[r2SCAN with HSE06 band edges] Ba3Sn2O7 (I4/mmm), Ba on Sn's site (remark: further charges may be stable): photoluminescence linewidth at 300 K for recombination of a conduction-band electron with the defect in charge state -1 = 0.50 eV
[r2SCAN+U] cubic pyrochlore Y2Ge2O7: volume per atom = 11.1 A^3/atom [observed: Y2Ge2O7 (P41212): volume = 13.02 Å³/atom (diffraction)]
[r2SCAN + SOC] ordered Hg0.75Cd0.25S (I-42m, No. 121) (remark: The undoped crystal's own electrons and holes change the coefficient by 10 μV/K or more up to 10¹⁸ per cm³ at 300 K, up to 10¹⁹ at 600 K and up to 10²⁰ at 900 K, and the second set's often at heavier doping and lower temperature too. Those values, of which some even have their sign reversed, hang on the gap, and on giving electrons and holes the same relaxation time. r2SCAN usually makes a gap too narrow. HSE06 gives these bands a gap of 0.82 eV): undoped Seebeck coefficient α at 300 K (scattering rate ∝ DOS) = -250 uV/K, undoped Seebeck coefficient α at 600 K (scattering rate ∝ DOS) = -110 uV/K, undoped Seebeck coefficient α at 900 K (scattering rate ∝ DOS) = -75 uV/K
[PBEsol] Ir-In compound IrIn2 (Fddd, No. 70), -2.25% [100] uniaxial strain, lateral dimensions fixed: DOS within ~0.4 eV of EF = 0.512 states/eV per atom, E_strain = 6.545 meV atom⁻¹, uniaxial stress (+ tensile, − compressive) = -4.852 GPa
[r2SCAN] Hf-Rh-Ga compound Hf3Rh2Ga3 (P-62m, No. 189): absorptive part of the interband relative permittivity at 3 eV = 17, absorptive part of the interband relative permittivity at 5 eV = 11
[r2SCAN] Chevrel phase Mo6HoSe8, (10-11)-oriented surface, terminated by half a plane of Ho, with Se beneath: half the trace of the surface stress tensor (tensile positive) = -1.6 N/m
[r2SCAN] V-W-Cr compound V3W2Cr4 (P-3m1, No. 164): average Bader volume of V = 10.5 Å^3, average Bader volume of W = 18.3 Å^3, average Bader volume of Cr = 12.0 Å^3
[r2SCAN+rVV10] NbFeSb(110)/Pb2O3(10-1): work of separation per unit area = 3.54 J m-2, shortest film–substrate distance = 1.85 Å, interfacial dipole = -0.78 eV
[r2SCAN] RuPd8 (I4/mmm): magnetization = 0.48 T, spin polarization at the Fermi level = -45 %
[r2SCAN] Ti-Cu-Sn compound TiCu5Sn2 (P4/mmm, No. 123): shear modulus = 40.9 GPa, elastic modulus (E) = 111 GPa, Poisson's ratio ν = 0.36, volumetric mass density = 8.56 g/cm³, bulk modulus = 129 GPa, AU = 1.5
[HSE06] wurtzite BeO (P6_3mc, No. 186), Li at the Be position neighboring Li at the Be position (LiBe–LiBe): binding energy of the complex (> 0 is attractive) for (Li_{Be}-Li_{Be})′ formed from Li_{Be}′ + Li_{Be}^{×} = 0.43 eV, binding energy of the complex (> 0 is attractive) for (Li_{Be}-Li_{Be})′′ formed from Li_{Be}′ + Li_{Be}′ = -0.82 eV
[Boltzmann equation in PBEsol] α-V2Cu3O8, temperature: 300: mean frequency-normalised phonon broadening at 300 K from Boltzmann transport with the PBEsol functional = 4.95 %, relative contribution of phonon coherences to the lattice thermal conductivity at 300 K (BTE, PBEsol) = 18.94 %
[r2SCAN (on a learned potential's structures, which DFT didn't relax again where its forces were small, with any size correction from that potential's own relaxations)] orthorhombic SnSrO3 (Pnma, No. 62), ion: Cu, by: interstitial, directions: 1: Em (Cu_i, lowest-barrier path) = 0.94 eV
[r2SCAN] Ni-Rh compound NiRh4 (Immm, No. 71): magnetization = 0.34 T, spin polarization at the Fermi level = 0.0 %
[PBEsol] chalcopyrite InCuS2, (001) biaxial strain, ε = -1.5%: lowest zone-centre optic mode frequency (negative when imaginary) = 71.89 cm^-1, directionally averaged lattice thermal conductivity κL at 300 K = 11.43 W/(m K), κ_lat ⊥ c at 300 K = 10.96 W/(m K), c-axis component of the lattice thermal conductivity tensor at 300 K = 12.36 W/(m K), average κL at 300 K (isotopically pure) = 11.50 W/(m K) [observed: unstrained InCuS2 (chalcopyrite, I-42d): thermal conductivity = 0.037 W/(cm K)]
[r2SCAN and r2SCAN+rVV10] NaH2AsO4·H2O (P2_1/m, No. 11): εs = 5.6
[r2SCAN+U] zinc iron rhodium oxide Zn2FeRh3O8 (R-3m, No. 166): energy above the ground-state hull = 0.0 meV atom⁻¹, volumetric mass density = 6.77 g/cm³
[r2SCAN+rVV10] C2H9N9O (P-1, No. 2): C 2p orbital occupancy per atom = 1.8, occupied C 2p band centre relative to the VBM = -6.32 eV, H 1s orbital occupancy per atom = 0.5, occupied H 1s band centre relative to the VBM = -7.54 eV, O 2p orbital occupancy per atom = 4.8, occupied O 2p band centre relative to the VBM = -3.11 eV
[r2SCAN + SOC] KSrAsO4·8H2O (I4_1md, No. 109), electrons in the conduction band: Seebeck coefficient at 900 K and a carrier concentration of 1e+18 cm⁻³ = -560 uV/K, Seebeck coefficient at 900 K and a carrier concentration of 1e+19 cm⁻³ = -363 uV/K, Seebeck coefficient at 900 K and a carrier concentration of 1e+20 cm⁻³ = -177 uV/K
[r2SCAN+D3(BJ)] Al6PAs5 (C2, No. 5): theoretical electronic band gap = 1.74 eV
[r2SCAN] Sc4Sb2AsS (P2/m, No. 10): electronic density of states at the Fermi level N(EF) = 0.29 per eV per atom
[r2SCAN] amorphous Si50Al40Ge10 oxide (remark: a learned potential made the glass): static dielectric constant ε0 = 5.30
[r2SCAN+rVV10 shifted to the HSE06 gap] barium bismuth copper selenide BaBiCuSe3 (P2_1/m, No. 11): long-wavelength refractive index = 2.92, electronic dielectric constant = 8.50, refractive index at a wavelength of 589 nm = 3.32, static electronic birefringence = 0.130, birefringence value (Δn) at λ = 589 nm = 0.313, direct-transition absorption onset at α = 1 × 10⁴ cm⁻¹ = 2.15 eV
[r2SCAN+rVV10] In2CdGeAs4 (I-42m, No. 121), temperature: 300 K: phonon thermal conductivity in the a direction inside one 100 nm grain = 3.8 W/(m K), grain-interior phonon thermal conductivity parallel to b at 100 nm grain size = 3.8 W/(m K), c-axis lattice thermal conductivity of a single 100 nm grain = 3.3 W/(m K)
[r2SCAN+rVV10] GaAs(110)/CdSnP2(110): work of separation per unit interface area = 1.66 J m-2, shortest cross-interface distance d_min = 2.34 Å, interfacial dipole = -0.01 eV
[r2SCAN] RhPt9Zn2 (P4/mmm): average Bader volume of Rh = 13.3 Å^3, average Bader volume of Pt = 16.1 Å^3, average Bader volume of Zn = 9.7 Å^3
[r2SCAN+rVV10] C3H4N6O (P2_1/c, No. 14): K/μ = 2.27, longitudinal acoustic velocity = 3.76 km/s, transverse speed of sound = 1.98 km/s, Debye velocity = 2.21 km/s, ΘD = 311 K, minimal lattice thermal conductivity (k_min) = 0.96 W/(m K)
[r2SCAN with HSE06 band edges] CoMgBO4 (Pnma, No. 62), Be at the B position (BeB): unpaired-electron count n_unp at a net charge of 0 = 1, unpaired-electron count n_unp at a net charge of -1 = 0.00
[r2SCAN] La-Pd-In compound La2PdIn (P4/mmm, No. 123): electronic density of states at the Fermi level N(EF) = 0.76 per eV per atom
[r2SCAN] CuY3GeSe7 (P6_3, No. 173): rate of change of the band gap with pressure = 23.8 meV/GPa, theoretical V(dE_g/dV) = -1.25 eV, theoretical direct band gap deformation potential ∂Eg,dir/∂ln V = -1.32 eV, bulk modulus = 52.4 GPa
[PBEsol] cesium rubidium silver antimonide CsRbAgSb (P2_1/m, No. 11), neutral Ag vacancy (VAg), 32-atom supercell, elemental reference states: formation energy E_f = 0.98 eV
[r2SCAN+rVV10] GeTe4 (I-42d, No. 122): ΔHf = 0.03 eV atom⁻¹